Calculated properties

AgZn2InS4 (I-42m); HSE; calculated VBM–CBM gap: 2.18 eV [measured: Ag0.5In0.5ZnS2 (alloy): optical gap 1.95 eV (solid solution of ZnS and AgInS2)]
orthorhombic BaCO3 (No. 40), lattice fixed to that of SrCO3; DD-r2SCANH (remark: doubtful: a control may not isolate what it is meant to, or may not be quite as described); calculated VBM–CBM gap: 7.92 eV
CoTaTe3 (P21/m); HSE; calculated VBM–CBM gap: 0.00 eV
orthorhombic Li3NpO4 (lithium neptunium oxide) (No. 69); HISS (remark: doubtful); calculated VBM–CBM gap: 0.00 eV
Ca2ZnP2 (Cmc21); HSE; calculated VBM–CBM gap: 1.71 eV
orthorhombic CoMnO4 (cobalt manganese oxide) (No. 26); r2SCAN+U+rVV10; calculated VBM–CBM gap: 1.48 eV
monoclinic IrO5P (No. 15); HSE; calculated VBM–CBM gap: 0.00 eV
trigonal Ba2MgH6 (barium magnesium hydride) (No. 164); DD-r2SCANH with spin-orbit coupling; calculated VBM–CBM gap: 4.78 eV
orthorhombic TaPtTe5 (tantalum platinum telluride) (No. 63); HSE; calculated VBM–CBM gap: 0.00 eV
tetragonal Rb2ZnSnTe4 (rubidium zinc tin telluride) (No. 121), lattice fixed to that of Rb2ZnGeTe4; MS2; calculated VBM–CBM gap: 1.11 eV
tetragonal RuAl2 intermetallic (No. 139), uniaxial strain ε = -2.25% along [110]; GGA-PBEsol; calculated VBM–CBM gap: 0.00 eV [measured: unstrained RuAl2 (Fddd): band gap 0.3 eV (polycrystal, 95% dense, Arrhenius fit of resistivity above 500 K)]
Mg3CoCl8 (R-3m); HSE; calculated VBM–CBM gap: 4.41 eV
tetragonal Mg2PoS (No. 122); HSE; calculated VBM–CBM gap: 2.40 eV
CaGa4O7 (C2/c), +3% shear strain between [100] and [010]; GGA-PBEsol; calculated VBM–CBM gap: 2.66 eV
monoclinic YNb3O6 (yttrium niobium oxide) (No. 8); HSE; calculated VBM–CBM gap: 1.06 eV
chalcopyrite Ga2AsP; r²SCAN; calculated VBM–CBM gap: 1.65 eV [measured: GaP0.5As0.5 (alloy, F-43m): band gap 2.05 eV]
CaC2-III; GW (G₀W₀@LDA); calculated VBM–CBM gap: 4.07 eV
Ba3CaS4 (P4/mmm), on the lattice of Ba3CaSe4; HSEsol; calculated VBM–CBM gap: 3.12 eV
monoclinic K2Ag2SnSe4 (potassium silver tin selenide) (No. 13); HSE; calculated VBM–CBM gap: 1.79 eV [measured: K2Ag2SnSe4 (monoclinic): band gap 1.8 eV (single crystal)]
epsilon-TeI4; vdW-DF2; calculated VBM–CBM gap: 1.24 eV
trigonal Cs2PoF6 (No. 164); HSE; calculated VBM–CBM gap: 6.02 eV
tetragonal Ti2RuZn intermetallic (No. 123), +2% strain along [001], no Poisson relaxation; r²SCAN; calculated VBM–CBM gap: 0.00 eV
monoclinic BeCd5S3Te3 (No. 8); AM05+U; calculated VBM–CBM gap: 0.76 eV
pyrochlore WO3; HSE; calculated VBM–CBM gap: 3.90 eV [measured: WO3 (monoclinic): band gap 2.6 eV (approximate value)]
orthorhombic YAg6Zn6 intermetallic (No. 71); r²SCAN; calculated VBM–CBM gap: 0.00 eV
trigonal Zn2EuBaO2Se2 (No. 156); HSE; calculated VBM–CBM gap: 0.82 eV
orthorhombic KAg11V4O16 (potassium silver vanadium oxide) (No. 61); HSE06+D3; calculated VBM–CBM gap: 2.17 eV
Sn3Te2S2 (P-1); HSE; calculated VBM–CBM gap: 0.00 eV
monoclinic KBeInF4 (potassium beryllium indium fluoride) (No. 11); HSE; calculated VBM–CBM gap: 1.75 eV
rhombohedral SnP2Se3S3 (No. 146); GW (G₀W₀@r2SCAN); calculated VBM–CBM gap: 1.72 eV
Fr2Np3O8(TeO3)2 (P-1); HSE; calculated VBM–CBM gap: 3.41 eV
orthorhombic CuTa12Mo11O48 (copper tantalum molybdenum oxide) (No. 42); r2SCAN+U; calculated VBM–CBM gap: 0.63 eV